First-principles data

Q: What does DFT (r2SCAN) give for La2TiGeO7 (Cmc21)?
A: The atomic volume is 12 Å3/atom.

Task: estimate the DFT (r2SCAN) result for K2SiH2F4 (No. 12).
Answer: atomic volume 13 Å3/atom

Task: estimate the DFT (r2SCAN) result for Y4Ga3Al (No. 25).
Answer: atomic volume 24 Å3/atom

In the lab, SnSe2 (P-3m1) shows a volume of 25.64 Å³/atom (diffraction).
Q: What does PBEsol+D3(BJ) give for SnSe2 (No. 122) (remark: doubtful: it relaxed to a cell whose proportions differ from the given one's by over 8%)?
A: The atomic volume is 27 Å3/atom.

In the lab, Al (Fm-3m) shows a volume of 16.41 Å³/atom (diffraction).
Task: estimate the DFT (r2SCAN) result for fcc Al.
Answer: atomic volume 16 Å3/atom

Task: estimate the DFT (r2SCAN) result for Mg5TiAu6 (No. 71).
Answer: atomic volume 17 Å3/atom

Q: What does DFT (r2SCAN) give for Ba2Au12Al7 (No. 174)?
A: The atomic volume is 19 Å3/atom.

Task: estimate the DFT (r2SCAN) result for Pb2C (No. 225).
Answer: atomic volume 23 Å3/atom